## Rh2NbGa (Fm-3m)
PBE results
atomic volume: 15 Å3/atom

## LuLaPbS4 (Pnma)
r²SCAN results
ΔEf: -1.9 eV/atom

## rocksalt lanthanum monosulphide, under biaxial strain of -0.8% in the (001) plane
PBEsol results
frequency of the lowest Γ-point optical mode (negative values denote imaginary frequencies): 265.8 1/cm
ρph(300 K) in the ab plane: 13.43 μΩ-cm
300 K lattice-scattering resistivity along c: 14.38 μΩ-cm
λep: 0.359
conduction-electron mean free path at 300 K: 8.382 nm
measured: unstrained LaS (Fm-3m): resistivity = 25 μΩ cm (295 K)

## YNbO4 (yttrium orthoniobate) (P2/c)
r²SCAN results
mass per unit volume: 5.57 g/cc
E_hull (compound itself excluded from the hull): -109 meV atom⁻¹
crystal binding energy relative to isolated atoms: 7.11 eV/atom
measured: YNbO4 (C2/c): density = 5.52 g/cm³

## hcp scandium
PBEsol results
unit cell dimension a: 3.278 Å
unit-cell edge length c: 5.080 Å
mass per unit volume: 3.158 g/cc
mean distance to the closest neighbouring atom: 3.168 Å
measured: a = 3.308, c = 5.267 Å (close-packed hexagonal), density = 3 g/cm³ (α, 300 K)

## In2AlAsTe3 (Pmm2)
HSE06 results
theoretical smallest direct gap: 0.67 eV
mass per unit volume: 5.20 g/cc
E_hull (compound itself excluded from the hull): 37 meV atom⁻¹

## TiWC2 (P-4m2)
PBEsol results
electronic DOS in a window of about ±0.2 eV centered on the Fermi energy: 0.445 states/eV per atom
average electron speed at the Fermi level: 4.839 10⁵ m/s
polarization-averaged intraband plasma energy: 4.848 eV
intraband plasma frequency ωp (E ∥ ab): 5.213 eV
Drude plasma energy ħω_p along the c axis: 4.021 eV
direction-averaged ρλ: 10.97 10⁻¹⁶ Ω m²

## Pb2PO4I (P-1)
r²SCAN results
atomic volume: 20 Å3/atom

## Pd3CuH4 (Pm-3m)
r²SCAN results
atomic volume: 8 Å3/atom

## Hf2CN (R-3m)
r²SCAN results
mass per unit volume: 13.19 g/cc
crystal binding energy relative to isolated atoms: 7.84 eV/atom
DOS(EF): 0.22 per eV per atom

## damiaoite (In2Pt)
r²SCAN results
bulk resistivity at room temperature: 6 μΩ-cm

## SrTe2O6 (P3)
r²SCAN results
mass per unit volume: 5.47 g/cc
crystal binding energy relative to isolated atoms: 4.19 eV/atom

## Ru2Mg (Fd-3m)
LDA results
electronic DOS in a window of about ±0.2 eV centered on the Fermi energy: 1.683 states/eV per atom
highest spin moment of any atom: 0.003 μB

## GaYN2 (P3m1)
PBEsol results
remark: doubtful
low-frequency dielectric constant: 14

## SnHf2S6 (C2/m), two-dimensional (2D) nanosheet, 1-layer slab
r2SCAN+D3(BJ) results
energy of cleavage: 0.3 J/m2

## CuRh2Co2B2 (Cmmm)
PBEsol results
bulk resistivity at room temperature: 23 μΩ-cm

## TaRu2Ti (P4/mmm)
r²SCAN results
electronic DOS in a window of about ±0.2 eV centered on the Fermi energy: 0.769 states/eV per atom
average electron speed at the Fermi level: 3.547 10⁵ m/s
G_Hill: 91.15 GPa
Young's modulus (Voigt–Reuss–Hill average): 243.8 GPa
elastic constant C11: 372.8 GPa
elastic constant C12: 178.3 GPa

## K2SiO3 (potassium metasilicate) (Cmcm)
r2SCAN+rVV10 results
ΔEf: -2.6 eV/atom
measured: K2SiO3 (phase not stated): formation enthalpy = -365.9 kcal/mol (298 K)

## V3As2O9 (P4bm)
r2SCAN+U+rVV10 results
remark: the magnetic order is undecided
net magnetization: 0.1 μ_B/atom

## NaLi2As (Fm-3m)
HSE06@PBE results
theoretical lowest direct bandgap: 2.402 eV

## zincblende cadmium monosulfide, biaxially strained by +2.4% in the (001) plane, cell otherwise fixed
HSE06 results
theoretical lowest direct bandgap: 1.690 eV
measured: unstrained CdS (sphalerite, F-43m): band gap = 2.42 eV (298 K)

## PNF2 (Cmc21)
r2SCAN+D4 results
net magnetization: 0.0 μ_B/atom

## Ca2N (calcium subnitride) (R-3m), under biaxial strain of +1.5% in the (0001) plane
PET-OMAD-S (machine-learned potential) results
atomic volume: 26 Å3/atom
measured: unstrained Ca2N (R-3m): volume = 24.02 Å³/atom (298 K, diffraction)

## rock-salt ScP (Fm-3m), at 4 GPa
PBEsol results
unit cell dimension a: 5.187 Å
mass per unit volume: 3.613 g/cc
mean distance to the closest neighbouring atom: 2.594 Å
minimum distance from P to its nearest neighbors: 2.594 Å
distance from P to its farthest first-shell neighbor: 2.594 Å
volume change: -3.521 %
measured: ScP (Fm-3m) at ambient pressure: a = 5.312 Å (diffraction); ScP (NaCl type, Fm-3m) at ambient pressure: density = 3.365 g/cm³ (powder, x-ray density)